Simulation summary

LaAgSb2 (P4/nmm), at 4 GPa by GGA-PBEsol → lowest ω_opt(Γ) (< 0 if imaginary) 60.22 cm-1, orientation-averaged linear thermal expansion coefficient αL(300 K) 10.65 ×10⁻⁶ K⁻¹, thermodynamic Grüneisen parameter γth at 300 K 1.633, Cp(300 K) 99.36 J/(mol K), entropy at 298.15 K 167.92 J/(mol K); vs lab value: LaAgSb2 (P4/nmm) at ambient pressure: linear thermal expansion coefficient = 15 10⁻⁶/K (single crystal, 300 K, capacitive dilatometry of Bud'ko et al.)
wurtzite magnesium telluride (MgTe) by PET-OMAD-S (machine-learned potential) → lowest ω_opt(Γ) (< 0 if imaginary) 35.44 cm-1, orientation-averaged linear thermal expansion coefficient αL(300 K) 1.045 ×10⁻⁶ K⁻¹, linear thermal expansion coefficient perpendicular to the c axis at 300 K 0.921 ×10⁻⁶ K⁻¹, c-axis coefficient of thermal expansion (CTE) at 300 K 1.292 ×10⁻⁶ K⁻¹, thermodynamic Grüneisen parameter γth at 300 K 0.097, Cp(300 K) 47.00 J/(mol K)
cubic barium chloride (BaCl2) (Fm-3m) by GGA-PBEsol → lowest ω_opt(Γ) (< 0 if imaginary) 130.7 cm-1, orientation-averaged linear thermal expansion coefficient αL(300 K) 21.89 ×10⁻⁶ K⁻¹, thermodynamic Grüneisen parameter γth at 300 K 1.749, Cp(300 K) 74.97 J/(mol K), entropy at 298.15 K 122.40 J/(mol K); vs lab value: BaCl2 (Pnma): heat capacity = 75.14 J/(mol K), standard entropy = 126 J/(mol K) (298.15 K)
CaAl2Si2-type BaMg2As2 by PET-OMAD-S (machine-learned potential) → lowest ω_opt(Γ) (< 0 if imaginary) 91.12 cm-1, orientation-averaged linear thermal expansion coefficient αL(300 K) 13.35 ×10⁻⁶ K⁻¹, linear thermal expansion coefficient perpendicular to the c axis at 300 K 14.49 ×10⁻⁶ K⁻¹, c-axis coefficient of thermal expansion (CTE) at 300 K 11.07 ×10⁻⁶ K⁻¹, thermodynamic Grüneisen parameter γth at 300 K 1.260, Cp(300 K) 119.65 J/(mol K)
scheelite-type hafnium orthosilicate (HfSiO4) by PET-OMAD-S (machine-learned potential) → lowest ω_opt(Γ) (< 0 if imaginary) 146.3 cm-1, orientation-averaged linear thermal expansion coefficient αL(300 K) 4.615 ×10⁻⁶ K⁻¹, thermodynamic Grüneisen parameter γth at 300 K 1.164, Cp(300 K) 100.98 J/(mol K), entropy at 298.15 K 85.86 J/(mol K); vs lab value: HfSiO4 (phase not stated): linear thermal expansion coefficient = 3.24 10⁻⁶/K (298 to 1273 K)
KYS2 (R-3m) by GGA-PBEsol → lowest ω_opt(Γ) (< 0 if imaginary) 106.7 cm-1, orientation-averaged linear thermal expansion coefficient αL(300 K) 14.98 ×10⁻⁶ K⁻¹, linear thermal expansion coefficient perpendicular to the c axis at 300 K 11.85 ×10⁻⁶ K⁻¹, c-axis coefficient of thermal expansion (CTE) at 300 K 21.25 ×10⁻⁶ K⁻¹, thermodynamic Grüneisen parameter γth at 300 K 1.359, Cp(300 K) 95.08 J/(mol K)
ordered InP0.5Sb0.5 (R3m) by GGA-PBEsol → lowest ω_opt(Γ) (< 0 if imaginary) 39.42 cm-1, orientation-averaged linear thermal expansion coefficient αL(300 K) 5.600 ×10⁻⁶ K⁻¹, thermodynamic Grüneisen parameter γth at 300 K 0.658, Cp(300 K) 47.34 J/(mol K), entropy at 298.15 K 77.24 J/(mol K)
L21 ScCu2Al by PET-OMAD-S (machine-learned potential) → lowest ω_opt(Γ) (< 0 if imaginary) 116.3 cm-1, orientation-averaged linear thermal expansion coefficient αL(300 K) 15.57 ×10⁻⁶ K⁻¹, thermodynamic Grüneisen parameter γth at 300 K 1.866, Cp(300 K) 95.28 J/(mol K), entropy at 298.15 K 129.12 J/(mol K)
Pb2CdS3 (P-3m1) by GGA-PBEsol → lowest ω_opt(Γ) (< 0 if imaginary) 49.48 cm-1, orientation-averaged linear thermal expansion coefficient αL(300 K) 18.36 ×10⁻⁶ K⁻¹, linear thermal expansion coefficient perpendicular to the c axis at 300 K 15.35 ×10⁻⁶ K⁻¹, c-axis coefficient of thermal expansion (CTE) at 300 K 24.37 ×10⁻⁶ K⁻¹, thermodynamic Grüneisen parameter γth at 300 K 2.188, Cp(300 K) 149.58 J/(mol K)
calcium chloride (CaCl2) (Fm-3m) by LDA → lowest ω_opt(Γ) (< 0 if imaginary) 176.3 cm-1, orientation-averaged linear thermal expansion coefficient αL(300 K) 22.00 ×10⁻⁶ K⁻¹, thermodynamic Grüneisen parameter γth at 300 K 1.957, Cp(300 K) 73.56 J/(mol K), entropy at 298.15 K 100.80 J/(mol K); vs lab value: CaCl2 (Pnnm): linear thermal expansion coefficient = 22.3 10⁻⁶/K (300 to 463 K), heat capacity = 72.63 J/(mol K) (298 K); CaCl2 (hydrophilite, Pnnm): standard entropy = 104.6 J/(mol K) (298.15 K)
TaRuCo2 (P4/mmm) by PET-OMAD-S (machine-learned potential) → lowest ω_opt(Γ) (< 0 if imaginary) 146.2 cm-1, orientation-averaged linear thermal expansion coefficient αL(300 K) 5.297 ×10⁻⁶ K⁻¹, thermodynamic Grüneisen parameter γth at 300 K 1.301, Cp(300 K) 93.56 J/(mol K), entropy at 298.15 K 118.40 J/(mol K)
HfZr2N3 (I4/mmm) by PET-OMAD-S (machine-learned potential) → lowest ω_opt(Γ) (< 0 if imaginary) 136.7 cm-1, orientation-averaged linear thermal expansion coefficient αL(300 K) 6.710 ×10⁻⁶ K⁻¹, thermodynamic Grüneisen parameter γth at 300 K 1.834, Cp(300 K) 118.50 J/(mol K), entropy at 298.15 K 121.38 J/(mol K)
LiInO2 (I41/amd) by PET-OMAD-S (machine-learned potential) → lowest ω_opt(Γ) (< 0 if imaginary) 137.2 cm-1, orientation-averaged linear thermal expansion coefficient αL(300 K) 3.782 ×10⁻⁶ K⁻¹, thermodynamic Grüneisen parameter γth at 300 K 0.377, Cp(300 K) 82.28 J/(mol K), entropy at 298.15 K 86.80 J/(mol K)
ordered Sc0.5In0.5N (I-42d) by GGA-PBEsol → lowest ω_opt(Γ) (< 0 if imaginary) 131.8 cm-1, average ε∞ 6.778, orientation-averaged linear thermal expansion coefficient αL(300 K) 3.115 ×10⁻⁶ K⁻¹, thermodynamic Grüneisen parameter γth at 300 K 0.614, Cp(300 K) 38.42 J/(mol K), entropy at 298.15 K 40.38 J/(mol K)
LN (LiNbO3) (P63) by GGA-PBEsol → lowest ω_opt(Γ) (< 0 if imaginary) 182.2 cm-1, orientation-averaged linear thermal expansion coefficient αL(300 K) 8.287 ×10⁻⁶ K⁻¹, linear thermal expansion coefficient perpendicular to the c axis at 300 K 9.241 ×10⁻⁶ K⁻¹, c-axis coefficient of thermal expansion (CTE) at 300 K 6.380 ×10⁻⁶ K⁻¹, thermodynamic Grüneisen parameter γth at 300 K 1.123, Cp(300 K) 94.00 J/(mol K); vs lab value: LiNbO3 (R3c): linear thermal expansion coefficient = 10 10⁻⁶/K (273 to 673 K, mean linear coefficient), linear thermal expansion coefficient = 15.4 10⁻⁶/K (in the basal plane, crystal y direction, linear term), linear thermal expansion coefficient = 2 10⁻⁶/K (along c), heat capacity = 96 J/(mol K)
TiTaNbC3 (I4mm) by PET-OMAD-S (machine-learned potential) → lowest ω_opt(Γ) (< 0 if imaginary) 146.1 cm-1, orientation-averaged linear thermal expansion coefficient αL(300 K) 5.534 ×10⁻⁶ K⁻¹, thermodynamic Grüneisen parameter γth at 300 K 1.627, Cp(300 K) 109.26 J/(mol K), entropy at 298.15 K 106.62 J/(mol K)
SnSiO4 (I41/amd) by GGA-PBEsol → lowest ω_opt(Γ) (< 0 if imaginary) 128.1 cm-1, orientation-averaged linear thermal expansion coefficient αL(300 K) 4.112 ×10⁻⁶ K⁻¹, thermodynamic Grüneisen parameter γth at 300 K 0.944, Cp(300 K) 103.08 J/(mol K), entropy at 298.15 K 94.08 J/(mol K)
IrF3 (R-3c) by GGA-PBEsol → lowest ω_opt(Γ) (< 0 if imaginary) 162.7 cm-1, orientation-averaged linear thermal expansion coefficient αL(300 K) 10.82 ×10⁻⁶ K⁻¹, thermodynamic Grüneisen parameter γth at 300 K 0.752, Cp(300 K) 80.32 J/(mol K), entropy at 298.15 K 87.76 J/(mol K)
KSnBi (P63mc) by GGA-PBEsol → lowest ω_opt(Γ) (< 0 if imaginary) 30.22 cm-1, orientation-averaged linear thermal expansion coefficient αL(300 K) 20.08 ×10⁻⁶ K⁻¹, linear thermal expansion coefficient perpendicular to the c axis at 300 K 7.184 ×10⁻⁶ K⁻¹, c-axis coefficient of thermal expansion (CTE) at 300 K 45.88 ×10⁻⁶ K⁻¹, thermodynamic Grüneisen parameter γth at 300 K 1.152, Cp(300 K) 75.06 J/(mol K)
BaZn2Si2 (I4/mmm) by PET-OMAD-S (machine-learned potential) → lowest ω_opt(Γ) (< 0 if imaginary) 73.02 cm-1, orientation-averaged linear thermal expansion coefficient αL(300 K) 20.68 ×10⁻⁶ K⁻¹, thermodynamic Grüneisen parameter γth at 300 K 2.094, Cp(300 K) 121.40 J/(mol K), entropy at 298.15 K 171.55 J/(mol K)
D022 titanium trialuminide (TiAl3) by GGA-PBEsol → lowest ω_opt(Γ) (< 0 if imaginary) 202.9 cm-1, orientation-averaged linear thermal expansion coefficient αL(300 K) 10.57 ×10⁻⁶ K⁻¹, linear thermal expansion coefficient perpendicular to the c axis at 300 K 10.69 ×10⁻⁶ K⁻¹, c-axis coefficient of thermal expansion (CTE) at 300 K 10.32 ×10⁻⁶ K⁻¹, thermodynamic Grüneisen parameter γth at 300 K 1.495, Cp(300 K) 89.92 J/(mol K); vs lab value: linear thermal expansion coefficient = 13.5 10⁻⁶/K, linear thermal expansion coefficient = 14 10⁻⁶/K, heat capacity = 98.38 J/(mol K) (298 K)
K4ZnP2 (R-3m) by GGA-PBEsol → lowest ω_opt(Γ) (< 0 if imaginary) 52.09 cm-1, orientation-averaged linear thermal expansion coefficient αL(300 K) 25.94 ×10⁻⁶ K⁻¹, linear thermal expansion coefficient perpendicular to the c axis at 300 K 33.45 ×10⁻⁶ K⁻¹, c-axis coefficient of thermal expansion (CTE) at 300 K 10.91 ×10⁻⁶ K⁻¹, thermodynamic Grüneisen parameter γth at 300 K 1.198, Cp(300 K) 171.64 J/(mol K)
Zr2TiC3 (I4/mmm) by PET-OMAD-S (machine-learned potential) → lowest ω_opt(Γ) (< 0 if imaginary) 167.1 cm-1, orientation-averaged linear thermal expansion coefficient αL(300 K) 7.583 ×10⁻⁶ K⁻¹, thermodynamic Grüneisen parameter γth at 300 K 1.900, Cp(300 K) 113.34 J/(mol K), entropy at 298.15 K 100.26 J/(mol K)
AlB2-type zirconium diboride (ZrB2) by PET-OMAD-S (machine-learned potential) → lowest ω_opt(Γ) (< 0 if imaginary) 441.5 cm-1, orientation-averaged linear thermal expansion coefficient αL(300 K) 6.010 ×10⁻⁶ K⁻¹, linear thermal expansion coefficient perpendicular to the c axis at 300 K 3.978 ×10⁻⁶ K⁻¹, c-axis coefficient of thermal expansion (CTE) at 300 K 10.07 ×10⁻⁶ K⁻¹, thermodynamic Grüneisen parameter γth at 300 K 1.452, Cp(300 K) 50.16 J/(mol K); vs lab value: linear thermal expansion coefficient = 6.88 10⁻⁶/K (293 to 1373 K), linear thermal expansion coefficient = 6.8 10⁻⁶/K (hexagonal, in the basal plane, 298 to 1273 K), linear thermal expansion coefficient = 5.9 10⁻⁶/K (hexagonal, along c, 298 to 1273 K), heat capacity = 48.37 J/(mol K) (AlB2 type, 298 K)